First-principles data

[r2SCAN+rVV10] rhombohedral Ge3Bi2Te6 (R3m), at 6 GPa: cell parameter a = 4.090 angstrom, c-axis lattice parameter = 61.29 angstrom, density = 7.863 g cm⁻³, average distance from each atom to its closest neighbor = 2.882 angstrom, minimum first-shell coordination distance d_min of Ge = 2.746 angstrom, first-shell Ge bond distance (max.) = 2.764 angstrom; vs expt.: Ge3Bi2Te6 (R3m) at ambient pressure: density 7.15 g/cm³ (directly measured density); Ge3Bi2Te6 (R3m) at ambient pressure: a = 4.273 Å (powder X-ray diffraction)
[r2SCAN+rVV10] orthorhombic ScAlSe3 (Pnma): conduction-band effective mass along b = 1.1 m0, electron m* (∥ a) = 2.0 m0, electron effective mass me* along the c direction = 3.5 m0
[r2SCAN+U] monoclinic Li2V6O13 (C2/m): L* = 48, a* value = 5, CIELAB b* = 3, chroma (C*ab) = 6
[MACE-MPA-0 (machine-learned potential)] orthorhombic CrNi2 (Pnma): VRH shear modulus G = 91.72 GPa, Hill-averaged Young's modulus = 234.7 GPa, VRH Poisson's ratio = 0.280, aggregate compressional wave velocity VP = 5.969 km/s, polycrystalline shear wave velocity = 3.302 km/s, Debye temperature from elastic wave velocities = 490.3 K
[r2SCAN+rVV10] hexagonal TlPuS2 (P63/mmc): magnetization M = 0.00 Bohr magnetons per atom
[r2SCAN] trigonal LaYAu2Ge2 (P3m1): shear modulus μ = 46.1 GPa, elastic modulus (E) = 119 GPa, Poisson ratio = 0.29, density = 9.48 g cm⁻³, bulk modulus −V(∂P/∂V) = 88.2 GPa, universal anisotropy index (5G_V/GR + KV/KR − 6) = 0.41
[r2SCAN+SOC] rhombohedral LaAuTeS (R-3m) (remark: The undoped crystal's own electrons and holes change the coefficient by 10 μV/K or more up to 10¹⁹ per cm³ at 300 K, up to 10²⁰ at 600 K and up to 10²⁰ at 900 K, and the second set's often at heavier doping and lower temperature too. Those values, of which some even have their sign reversed, hang on the gap, and on giving electrons and holes the same relaxation time. r2SCAN can close a real gap): intrinsic Seebeck coefficient at 300 K with DOS scattering = -101 μV/K, intrinsic Seebeck coefficient at 600 K with DOS scattering = -102 μV/K, intrinsic Seebeck coefficient at 900 K with DOS scattering = -87 μV/K
[r2SCAN] tetragonal MoFe2Si5 (P-4n2): calculated electronic band gap = 0.53 eV